Compound & Symmetry & Method & Result & measured \\
\hline
HfTiZr₂O₈ & Imm2 & DFT (PBEsol) & lowest optical phonon at the zone centre (negative if imaginary) 52.72 cm⁻¹; mean linear thermal expansion coefficient at 300 K 4.966 10⁻⁶/K; mean Grüneisen parameter at 300 K 1.192; heat capacity at constant pressure at 300 K 232.4 J/(mol K); entropy at 298.15 K 231.5 J/(mol K) & - \\
Cu₃Pt & P6₃/mmc & PET-OMAD-S (machine-learned potential) & lowest optical phonon at the zone centre (negative if imaginary) 59.68 cm⁻¹; mean linear thermal expansion coefficient at 300 K 13.53 10⁻⁶/K; thermal expansion coefficient across the c axis at 300 K 12.54 10⁻⁶/K; thermal expansion coefficient along the c axis at 300 K 15.50 10⁻⁶/K; mean Grüneisen parameter at 300 K 2.391; heat capacity at constant pressure at 300 K 97.36 J/(mol K) & - \\
Al₂Sc₃N₅ & I4/mmm & PET-OMAD-S (machine-learned potential) & lowest optical phonon at the zone centre (negative if imaginary) 142.8 cm⁻¹; mean linear thermal expansion coefficient at 300 K 11.57 10⁻⁶/K; mean Grüneisen parameter at 300 K 2.404; heat capacity at constant pressure at 300 K 191.2 J/(mol K); entropy at 298.15 K 161.8 J/(mol K) & - \\
AlNiRuTi & F4̄3m & r2SCAN meta-GGA & lowest optical phonon at the zone centre (negative if imaginary) 200.9 cm⁻¹; mean linear thermal expansion coefficient at 300 K 8.006 10⁻⁶/K; mean Grüneisen parameter at 300 K 1.694; heat capacity at constant pressure at 300 K 92.80 J/(mol K); entropy at 298.15 K 105.16 J/(mol K) & - \\
InB₂N₂P & I4̄m2 & DFT (PBEsol) & lowest optical phonon at the zone centre (negative if imaginary) 158.0 cm⁻¹; mean linear thermal expansion coefficient at 300 K 6.465 10⁻⁶/K; thermal expansion coefficient across the c axis at 300 K 9.431 10⁻⁶/K; thermal expansion coefficient along the c axis at 300 K 0.534 10⁻⁶/K; mean Grüneisen parameter at 300 K 1.425; heat capacity at constant pressure at 300 K 98.82 J/(mol K) & - \\
RbI & P63/mmc & DFT (PBEsol) & lowest optical phonon at the zone centre (negative if imaginary) 47.63 cm⁻¹; mean linear thermal expansion coefficient at 300 K 41.73 10⁻⁶/K; thermal expansion coefficient across the c axis at 300 K 42.06 10⁻⁶/K; thermal expansion coefficient along the c axis at 300 K 41.06 10⁻⁶/K; mean Grüneisen parameter at 300 K 1.609; heat capacity at constant pressure at 300 K 52.54 J/(mol K) & RbI (Fm-3m): linear thermal expansion coefficient 41.5 10⁻⁶/K (300 K), heat capacity 53.2 J/(mol K) (298.15 K, evaluated compilation); RbI (NaCl structure, Fm-3m): linear thermal expansion coefficient 39.7 10⁻⁶/K (298 K, X-ray camera); RbI (rock salt, Fm-3m): Grüneisen parameter 1.447 (single crystal, 300 K) \\
InAlSb2 & Pmm2 & PET-OMAD-S (machine-learned potential) & lowest optical phonon at the zone centre (negative if imaginary) 34.59 cm⁻¹; mean linear thermal expansion coefficient at 300 K 1.018 10⁻⁶/K; mean Grüneisen parameter at 300 K 0.114; heat capacity at constant pressure at 300 K 94.08 J/(mol K); entropy at 298.15 K 158.56 J/(mol K) & - \\
In5P3Sb2 & I-4m2 & r2SCAN meta-GGA & lowest optical phonon at the zone centre (negative if imaginary) 36.90 cm⁻¹; mean linear thermal expansion coefficient at 300 K 4.636 10⁻⁶/K; mean Grüneisen parameter at 300 K 0.593; heat capacity at constant pressure at 300 K 233.9 J/(mol K); entropy at 298.15 K 374.3 J/(mol K) & - \\
GaSc₂N₃ & P2₁/m & r2SCAN meta-GGA & lowest optical phonon at the zone centre (negative if imaginary) 103.5 cm⁻¹; mean linear thermal expansion coefficient at 300 K 9.654 10⁻⁶/K; mean Grüneisen parameter at 300 K 2.106; heat capacity at constant pressure at 300 K 117.24 J/(mol K); entropy at 298.15 K 105.96 J/(mol K) & - \\
SnS₂ & Fd3̄m & PET-OMAD-S (machine-learned potential) & lowest optical phonon at the zone centre (negative if imaginary) 58.60 cm⁻¹; mean linear thermal expansion coefficient at 300 K 1.448 10⁻⁶/K; mean Grüneisen parameter at 300 K 0.106; heat capacity at constant pressure at 300 K 68.37 J/(mol K); entropy at 298.15 K 89.10 J/(mol K) & SnS2 (P-3m1): heat capacity 70.11 J/(mol K) (298.15 K, evaluated compilation); SnS2 (hexagonal, P-3m1): standard entropy 87.4 J/(mol K) (298.15 K) \\
CuSrSeF & P4/nmm & DFT (PBEsol) & lowest optical phonon at the zone centre (negative if imaginary) 49.52 cm⁻¹; mean linear thermal expansion coefficient at 300 K 21.38 10⁻⁶/K; mean Grüneisen parameter at 300 K 1.931; heat capacity at constant pressure at 300 K 97.84 J/(mol K); entropy at 298.15 K 144.68 J/(mol K) & - \\
GaAl₃ & Pm3̄m & r2SCAN meta-GGA & lowest optical phonon at the zone centre (negative if imaginary) 129.9 cm⁻¹; mean linear thermal expansion coefficient at 300 K 21.37 10⁻⁶/K; mean Grüneisen parameter at 300 K 2.187; heat capacity at constant pressure at 300 K 97.68 J/(mol K); entropy at 298.15 K 123.40 J/(mol K) & - \\
TiRhAs & F-43m & r2SCAN meta-GGA & lowest optical phonon at the zone centre (negative if imaginary) 217.7 cm⁻¹; mean linear thermal expansion coefficient at 300 K 7.060 10⁻⁶/K; mean Grüneisen parameter at 300 K 1.596; heat capacity at constant pressure at 300 K 69.36 J/(mol K); entropy at 298.15 K 83.94 J/(mol K) & - \\
MgScPtCu & F-43m & r2SCAN meta-GGA & lowest optical phonon at the zone centre (negative if imaginary) 95.06 cm⁻¹; mean linear thermal expansion coefficient at 300 K 13.91 10⁻⁶/K; mean Grüneisen parameter at 300 K 1.979; heat capacity at constant pressure at 300 K 97.56 J/(mol K); entropy at 298.15 K 144.08 J/(mol K) & - \\
AlGaSb₂ & P4̄m2 & r2SCAN meta-GGA & lowest optical phonon at the zone centre (negative if imaginary) 64.35 cm⁻¹; mean linear thermal expansion coefficient at 300 K 5.653 10⁻⁶/K; thermal expansion coefficient across the c axis at 300 K 5.619 10⁻⁶/K; thermal expansion coefficient along the c axis at 300 K 5.720 10⁻⁶/K; mean Grüneisen parameter at 300 K 0.703; heat capacity at constant pressure at 300 K 93.24 J/(mol K) & - \\
GeSi3O8 & C2/m & DFT (PBEsol) & lowest optical phonon at the zone centre (negative if imaginary) 200.9 cm⁻¹; mean linear thermal expansion coefficient at 300 K 4.490 10⁻⁶/K; mean Grüneisen parameter at 300 K 1.214; heat capacity at constant pressure at 300 K 179.8 J/(mol K); entropy at 298.15 K 114.79 J/(mol K) & - \\
Ta3Ga2 & P4/mbm & DFT (PBEsol) & lowest optical phonon at the zone centre (negative if imaginary) 81.82 cm⁻¹; mean linear thermal expansion coefficient at 300 K 6.878 10⁻⁶/K; mean Grüneisen parameter at 300 K 1.719; heat capacity at constant pressure at 300 K 119.40 J/(mol K); entropy at 298.15 K 165.15 J/(mol K) & - \\
TiZrN₂ & P6̄m2 & PET-OMAD-S (machine-learned potential) & lowest optical phonon at the zone centre (negative if imaginary) 200.3 cm⁻¹; mean linear thermal expansion coefficient at 300 K 8.059 10⁻⁶/K; thermal expansion coefficient across the c axis at 300 K 7.247 10⁻⁶/K; thermal expansion coefficient along the c axis at 300 K 9.683 10⁻⁶/K; mean Grüneisen parameter at 300 K 1.888; heat capacity at constant pressure at 300 K 76.52 J/(mol K) & - \\
SrSe & P6₃/mmc & DFT-LDA & lowest optical phonon at the zone centre (negative if imaginary) 83.84 cm⁻¹; mean linear thermal expansion coefficient at 300 K 13.07 10⁻⁶/K; thermal expansion coefficient across the c axis at 300 K 12.97 10⁻⁶/K; thermal expansion coefficient along the c axis at 300 K 13.28 10⁻⁶/K; mean Grüneisen parameter at 300 K 1.384; heat capacity at constant pressure at 300 K 49.26 J/(mol K) & - \\
Y₄AsTe₃ & Cmmm & r2SCAN meta-GGA & lowest optical phonon at the zone centre (negative if imaginary) 54.45 cm⁻¹; mean linear thermal expansion coefficient at 300 K 11.83 10⁻⁶/K; mean Grüneisen parameter at 300 K 1.644; heat capacity at constant pressure at 300 K 198.72 J/(mol K); entropy at 298.15 K 320.80 J/(mol K) & - \\
chalcopyrite CdGeP2 & I-42d & PET-OMAD-S (machine-learned potential) & lowest optical phonon at the zone centre (negative if imaginary) 57.88 cm⁻¹; mean linear thermal expansion coefficient at 300 K 5.131 10⁻⁶/K; mean Grüneisen parameter at 300 K 0.656; heat capacity at constant pressure at 300 K 89.64 J/(mol K); entropy at 298.15 K 123.12 J/(mol K) & linear thermal expansion coefficient 3.2 10⁻⁶/K (300 K), standard entropy 135.6 J/(mol K) \\
HgCdSTe & R3m & r2SCAN meta-GGA & lowest optical phonon at the zone centre (negative if imaginary) 21.01 cm⁻¹; mean linear thermal expansion coefficient at 300 K 8.778 10⁻⁶/K; mean Grüneisen parameter at 300 K 0.930; heat capacity at constant pressure at 300 K 96.80 J/(mol K); entropy at 298.15 K 185.88 J/(mol K) & - \\
GaAlN2 & P3m1 & DFT (PBEsol) & lowest optical phonon at the zone centre (negative if imaginary) 181.0 cm⁻¹; mean linear thermal expansion coefficient at 300 K 3.331 10⁻⁶/K; thermal expansion coefficient across the c axis at 300 K 3.440 10⁻⁶/K; thermal expansion coefficient along the c axis at 300 K 3.113 10⁻⁶/K; mean Grüneisen parameter at 300 K 0.780; heat capacity at constant pressure at 300 K 66.36 J/(mol K) & - \\
SnHgCs₂Te₄ & I4̄2m & PET-OMAD-S (machine-learned potential) & lowest optical phonon at the zone centre (negative if imaginary) 30.58 cm⁻¹; mean linear thermal expansion coefficient at 300 K 38.90 10⁻⁶/K; thermal expansion coefficient across the c axis at 300 K 48.03 10⁻⁶/K; thermal expansion coefficient along the c axis at 300 K 20.64 10⁻⁶/K; mean Grüneisen parameter at 300 K 1.606; heat capacity at constant pressure at 300 K 207.28 J/(mol K) & - \\